Computed values

Calculations on Ni₁₂FeHf₃ (P4/mmm) with DFT (r2SCAN) yield a mean atomic volume of 12.2 Å3/atom.
With DFT (r2SCAN), we obtain for CuPaPO (P4/nmm) a mean atomic volume of 14.8 Å3/atom.
Calculations on AlNb₂ (P4₂/mnm) with DFT (r2SCAN) yield a mean atomic volume of 17.1 Å3/atom.
Measurements on MgBaGe (P4/nmm) find a volume of 28.42 Å³/atom (diffraction). Calculations on MgBaGe (P2₁3) with DFT (r2SCAN) yield a mean atomic volume of 32.0 Å3/atom.
With DFT-PBEsol, we obtain for Sc₂LaMg₃ (P4/mmm) a mean atomic volume of 24.9 Å3/atom.
Calculations on Al₂PdRhTi₂ (P-6m2) with DFT (r2SCAN) yield a mean atomic volume of 14.9 Å3/atom.
With DFT-PBEsol, we obtain for VNbN₂ (Pmm2) a mean atomic volume of 9.5 Å3/atom.
Calculations on Sr2Pt2InSi (P4mm) with r2SCAN+SOC yield a mean atomic volume of 25.1 Å3/atom.
With DFT (r2SCAN), we obtain for Si2C3H6 (R-3c) a mean atomic volume of 8.7 Å3/atom.
Measurements on unstrained Al2BaO4 (P6322) find a volume of 14.82 Å³/atom (diffraction). With hybrid DFT (HSE06), we obtain for Al₂BaO₄ (P6₃22) (ε_[0001] = +3%, uniaxial) a mean atomic volume of 15.2 Å3/atom.
Calculations on AgZnPd₄Ca₄ (C2/m) with optPBE-vdW yield a mean atomic volume of 22.1 Å3/atom.
Calculations on CaMnTi2O6 (P42mc) with r2SCAN+U yield a mean atomic volume of 10.8 Å3/atom.
With PET-OMAD-S (machine-learned potential), we obtain for Sc4InN5 (Immm) a mean atomic volume of 11.4 Å3/atom.
With DFT (r2SCAN), we obtain for ZnMg₂O₃ (Immm) a mean atomic volume of 9.4 Å3/atom.
With PET-OMat-S (machine-learned potential), we obtain for Pt₄Hf₃Ge₄ (Immm) a mean atomic volume of 17.3 Å3/atom.
Calculations on AlCs₂Cl₅ (P4/mmm) with hybrid DFT (HSE06) yield a mean atomic volume of 34.4 Å3/atom.
In the lab, La5Si3 (I4/mcm) shows a volume of 28.05 Å³/atom (diffraction). Calculations on La₅Si₃ (I4/mcm) with r2SCAN+rVV10 yield a mean atomic volume of 27.9 Å3/atom.
With DFT (r2SCAN), we obtain for CuThAsSe (P3m1) a mean atomic volume of 24.4 Å3/atom.
As measured, Al2SrO4 (P21) has a volume of 13.71 Å³/atom (diffraction). Calculations on monoclinic Al₂SrO₄ with DFT-PBEsol yield a mean atomic volume of 13.7 Å3/atom.
Calculations on Al₂La₄O (I4/mmm) with DFT (LDA) yield a mean atomic volume of 27.1 Å3/atom.
Calculations on RbAlHf2O6 (P4/mmm) with MACE-MPA-0 (machine-learned potential) yield a mean atomic volume of 14.6 Å3/atom.
Calculations on ScGeS₃ (P-31m) with r2SCAN+rVV10 yield a mean atomic volume of 22.0 Å3/atom.
Calculations on Zn₃AsON₃ (Cm) with DFT (r2SCAN) yield a mean atomic volume of 11.6 Å3/atom.
Calculations on CoMoVTi (F-43m) with SG4 yield a mean atomic volume of 13.3 Å3/atom.